DFT results

crystal	space group	system	theory	mean atomic volume [A^3/atom]	lab value
MgCu4Sn-type LaMgNi$_{4}$	-	-	DFT-r2SCAN	14.8	-
CSi$_{7}$	Cm	biaxially strained by -0.75% in the (001) plane	DFT-PBEsol	17.0	-
AuCuPdSc	P4/nmm	-	DFT-r2SCAN	16.1	-
HfNi$_{3}$Sn$_{2}$	P-3m1	-	DFT-PBE	15.9	-
HoInS$_{3}$	R32	-	r²SCAN+rVV10	23.4	-
CoFe$_{5}$P$_{2}$	P1	-	DFT-r2SCAN	11.2	-
δ-H$_{2}$Ti	Fm-3m	biaxially strained by +1% in the (001) plane	PET-MAD-S 1.6 (machine-learned potential)	7.3	unstrained H2Ti (Fm-3m): volume = 7.42 Å³/atom (diffraction)
CuS$_{6}$TaTi$_{2}$	P-31m	-	r²SCAN+rVV10	17.5	-
As$_{3}$RbZn$_{4}$	R-3m	-	DFT-r2SCAN	22.6	As3RbZn4 (P4/mmm): volume = 22.52 Å³/atom (200 K, diffraction)
NaO$_{8}$Tl$_{3}$W$_{2}$	P-3m1	-	DFT-r2SCAN	17.9	-
NO$_{2}$PaRa	P4/mbm	-	DFT-r2SCAN	17.7	-
B$_{4}$ReV$_{2}$W	Imm2	-	DFT-PBE	9.7	-
Y4PtGa12	Im-3m	-	DFT-r2SCAN	18.5	-
AcBiTe	P4/nmm	-	optB86b-vdW	34.8	-
Ca2TiSnO6	P21/c	-	DFT-r2SCAN	11.8	-
rocksalt BrNa	Fm-3m	-	PET-OMAD-S (machine-learned potential)	26.1	volume = 26.64 Å³/atom (diffraction)